DFT results

crystal	symmetry	case	theory	remark	highest phonon wavenumber at q = 0 (without LO–TO splitting) [cm⁻¹]	measured
Ga2SrAs2O7	#155	-	r2SCAN	without LO-TO splitting	958	-
rocksalt RbI	-	-	PBE0	without LO-TO splitting	68	RbI (Fm-3m): highest zone-centre phonon 76 cm⁻¹ (film, far-infrared transmission)
C3H5CdNO2S	#19	-	r2SCAN+rVV10	without LO-TO splitting	3509	-
HfW2O8	P213	-	r2SCANh	without LO-TO splitting	1059	-
Pd5Zr	#65	-	PBEsol	without LO-TO splitting	205	-
Ti3Se2	#139	-	r2SCAN+rVV10	without LO-TO splitting	332	-
ZnBiAgF6	#163	-	r2SCAN	has imaginary modes; without LO-TO splitting	423	-
La3Zn2Si	Cmmm	-	PBEsol	without LO-TO splitting	250	-
Al2B	#164	-	rVV10	without LO-TO splitting	579	-
TlCl2Br	#8	pressure: 1.5 GPa	SevenNet-l3i5+D3(BJ) (machine-learned potential)	without LO-TO splitting	231	-
GaPdLaCa	#216	-	r2SCAN	without LO-TO splitting	176	-
InAsO4	#82	-	SevenNet-0 (machine-learned potential)	without LO-TO splitting	832	-
Ni4FeCo3	#8	-	EAM (force field)	without LO-TO splitting	315	-
InAu6Sb	#139	-	r2SCAN	without LO-TO splitting	160	-
Zn3Mg2S2Se3	#160	-	PBEsol	without LO-TO splitting	374	-
AuCaSb	#186	-	BEEF-vdW	without LO-TO splitting	195	-